DFT results

Task: estimate the DFT-HSE06 result for α-manganese orthogermanate.
Answer: computed minimum direct band gap 2.87 eV and computed energy gap including spin-orbit interaction 2.85 eV

Task: estimate the DFT-HSE06 result for orthorhombic silver tantalate in Cmcm, no. 63.
Answer: computed minimum direct band gap 3.27 eV, computed energy gap including spin-orbit interaction 3.20 eV and computed minimum vertical band gap in the presence of SOC 3.20 eV

Task: estimate the DFT-HSE06 result for LuSF in R-3m.
Answer: computed minimum direct band gap 4.32 eV and computed energy gap including spin-orbit interaction 3.32 eV

Q: What does DFT-HSE06 give for monoclinic Mg1 Na2 O24 Sc4 Si8 in C2/m, no. 12?
A: The computed minimum direct band gap is 6.58 eV.

Task: estimate the DFT-HSE06 result for monoclinic F8 Mn1 Pb1 in C2/m, no. 12.
Answer: computed minimum direct band gap 4.12 eV and computed energy gap including spin-orbit interaction 4.12 eV

Task: estimate the DFT-HSE06 result for Ge2SiSe6 in C2/c.
Answer: computed minimum direct band gap 1.99 eV and computed energy gap including spin-orbit interaction 1.99 eV

Q: What does r²SCAN+U+rVV10 give for monoclinic Cl8 Fe2 Sn1 in C2/m, no. 12?
A: The computed minimum direct band gap is 1.74 eV and the computed energy gap including spin-orbit interaction is 1.74 eV.

Q: What does r²SCAN+rVV10 give for Al2MoSe4 in P63/mmc?
A: The computed minimum direct band gap is 0.25 eV.

Q: What does r²SCAN+rVV10 give for monoclinic Br6 I2 Pa1 Tl3 in C2/m, no. 12?
A: The computed minimum direct band gap is 0.66 eV and the computed energy gap including spin-orbit interaction is 0.39 eV.

Q: What does DFT-HSE06 give for Cs4H2BrF in Imma?
A: The computed minimum direct band gap is 4.16 eV and the computed energy gap including spin-orbit interaction is 4.08 eV.

Task: estimate the r²SCAN+rVV10 result for trigonal Au2 Mg1 S2 in P3_121, no. 152.
Answer: computed minimum direct band gap 2.59 eV

Task: estimate the DFT-HSE06 result for hexagonal Ge3 O9 Sb2 in P6_3/m, no. 176.
Answer: computed minimum direct band gap 4.81 eV, computed energy gap including spin-orbit interaction 4.46 eV and computed minimum vertical band gap in the presence of SOC 4.80 eV

Q: What does DFT-HSE06 give for tetragonal Am1 Ra2 S6 in P4_2/nmc, no. 137?
A: The computed minimum direct band gap is 0.90 eV.

Task: estimate the DFT-HSE06 result for triclinic Br4 Fe1 K1 Rb1 in P-1, no. 2.
Answer: computed minimum direct band gap 3.61 eV

Q: What does DFT-HSE06 give for trigonal Ba3 Cr2 H12 in P-3m1, no. 164?
A: The computed minimum direct band gap is 4.43 eV.

Q: What does HSEsol give for Al2SbP in I-42d?
A: The computed minimum direct band gap is 1.71 eV, the computed energy gap including spin-orbit interaction is 1.61 eV, the ρ is 3.56 g/cc and the formation energy with respect to competing phases is 34 meV atom⁻¹.

Task: estimate the DFT-HSE06 result for monoclinic N2 Se2 Sn1 in C2/m, no. 12.
Answer: computed minimum direct band gap 1.83 eV, computed energy gap including spin-orbit interaction 1.39 eV and computed minimum vertical band gap in the presence of SOC 1.80 eV

Q: What does DFT-HSE06 give for orthorhombic strontium tantalum oxynitride in C222_1, no. 20?
A: The computed minimum direct band gap is 2.15 eV, the computed energy gap including spin-orbit interaction is 2.01 eV and the computed minimum vertical band gap in the presence of SOC is 2.06 eV.
In the lab, SrTaO2N (alloy, I4/mcm) shows a band gap of 2.16 eV (diffuse reflectance). In the lab, SrTaO2N (tetragonal perovskite, I4/mcm) shows a band gap of 2.1 eV (powder, diffuse reflectance).

Task: estimate the DFT-HSE06 result for CaAg3F6 in Cmmm.
Answer: computed minimum direct band gap 1.53 eV

Q: What does DFT-HSE06 give for orthorhombic lead bromide iodide in Pnma, no. 62?
A: The computed minimum direct band gap is 3.45 eV, the computed energy gap including spin-orbit interaction is 2.49 eV and the computed minimum vertical band gap in the presence of SOC is 2.65 eV.

Task: estimate the DFT-HSE06 result for monoclinic O6 Pt1 Rb2 Se2 in C2/m, no. 12.
Answer: computed minimum direct band gap 3.69 eV, computed energy gap including spin-orbit interaction 3.55 eV and computed minimum vertical band gap in the presence of SOC 3.58 eV

Q: What does DFT-HSE06 give for monoclinic Cs2 O6 Pu3 in C2/m, no. 12?
A: The computed minimum direct band gap is 0.26 eV.

Q: What does DFT-HSE06 give for rhombohedral tristrontium aluminate in R3c, no. 161?
A: The computed minimum direct band gap is 5.15 eV and the computed energy gap including spin-orbit interaction is 5.15 eV.
Measurements on Sr3Al2O6 (Pa-3) find a band gap of 6.3 eV.

Q: What does DFT-HSE06 give for monoclinic Ge2 Mg1 O6 Sr1 in C2/c, no. 15?
A: The computed minimum direct band gap is 5.19 eV and the computed energy gap including spin-orbit interaction is 5.02 eV.

Q: What does DFT-HSE06 give for PbTiO3 in R-3?
A: The computed minimum direct band gap is 3.79 eV and the computed energy gap including spin-orbit interaction is 3.06 eV.

Q: What does HSE06+D3 give for tetragonal Al1 Au1 Te2 in I-42d, no. 122?
A: The computed minimum direct band gap is 1.40 eV, the computed energy gap including spin-orbit interaction is 1.22 eV, the ρ is 6.97 g/cc and the formation energy with respect to competing phases is 25 meV atom⁻¹.

Task: estimate the PBE0 result for rhombohedral B2 Hf1 O6 Sr1 in R3, no. 146.
Answer: computed minimum direct band gap 7.75 eV, computed energy gap including spin-orbit interaction 7.67 eV, ρ 5.20 g/cc and formation energy with respect to competing phases -15 meV atom⁻¹

Q: What does DFT-r2SCAN give for monoclinic C1 Cs1 N5 O2 in C2/c, no. 15?
A: The computed minimum direct band gap is 3.16 eV.

Task: estimate the DFT-r2SCAN result for monoclinic In2 K2 O6 Sn1 in C2/m, no. 12.
Answer: computed minimum direct band gap 2.99 eV and computed energy gap including spin-orbit interaction 2.91 eV

Q: What does DFT-HSE06 give for orthorhombic Cu1 F11 Rh2 in Iba2, no. 45?
A: The computed minimum direct band gap is 0.56 eV.

Q: What does DFT-HSE06 give for PbCm2S4 in I-42d?
A: The computed minimum direct band gap is 3.00 eV, the ρ is 8.66 g/cc and the formation energy with respect to competing phases is 39 meV atom⁻¹.

Q: What does DFT-r2SCAN give for triclinic O12 Y1 Zr5 in P1, no. 1?
A: The computed minimum direct band gap is 1.10 eV.